First-principles data

| Formula | Symmetry | System | Functional | Remark | Result | experiment |
|---|---|---|---|---|---|---|
| orthorhombic Sr-Mg-In compound SrMg<sub>2</sub>In<sub>3</sub> | Cmcm | - | r2SCAN meta-GGA | - | resistivity–mean free path product along the worst axis 29.6 ×10⁻¹⁶ Ω m² | - |
| UGa | Cmmm | started as Cmcm | DFT-LDA | doubtful | volume 19 Å³ per atom | UGa (Cmcm): volume = 21.03 Å³/atom (diffraction) |
| ErAgTe2 | P-421m | - | r²SCAN+rVV10 and r²SCAN | signs depend on the cell's orientation | piezoelectric polarisation per unit strain, e<sub>14</sub> -0.10 C/m2; piezoelectric polarisation per unit strain, e<sub>36</sub> -0.56 C/m2 | - |
| non-crystalline hafnium lanthanum silicon oxynitride (La/(Hf+La+Si) = 0.39, Si/(Hf+La+Si) = 0.11, N/(N+O) = 0.47) | - | - | r²SCAN+rVV10 | a learned potential made the glass; this method failed its lab check; its conductivities tend to be low | κ<sub>AF</sub> at 100 K 0.372 W/(m·K); κ<sub>AF</sub> at 150 K 0.490 W/(m·K); κ<sub>AF</sub> at 200 K 0.576 W/(m·K); κ<sub>AF</sub> at 250 K 0.638 W/(m·K); κ<sub>AF</sub> at 400 K 0.735 W/(m·K); κ<sub>AF</sub> at 500 K 0.765 W/(m·K) | - |
| triclinic indium vanadium oxide InV<sub>2</sub>O<sub>6</sub> | P-1 | - | r²SCAN+U shifted to the HSE06 gap | - | refractive index in the long-wavelength limit 2.38; optical dielectric constant 5.65; refractive index at 589 nm 2.63; zero-frequency electronic birefringence Δn(0) 0.251; Δn(589 nm) 0.456; direct optical absorption onset E<sub>onset</sub> at 1 μm⁻¹ 2.33 eV | - |
| tetragonal Co-Ni-Rh compound CoNi<sub>6</sub>Rh | P4/mmm | - | r2SCAN meta-GGA | - | R at λ = 450 nm 69 %; R at λ = 550 nm 68 %; R at λ = 633 nm 70 %; R at λ = 650 nm 69 % | - |
| tetragonal Zr-Zn-Sn compound Zr<sub>4</sub>ZnSn | I422 | - | r2SCAN meta-GGA | - | volume 22 Å³ per atom | - |
| ScPd2Ga | P63/mmc | (10-10) surface, 3.7 Å film | HSE06 hybrid DFT | - | calculated band gap 0.0 eV | - |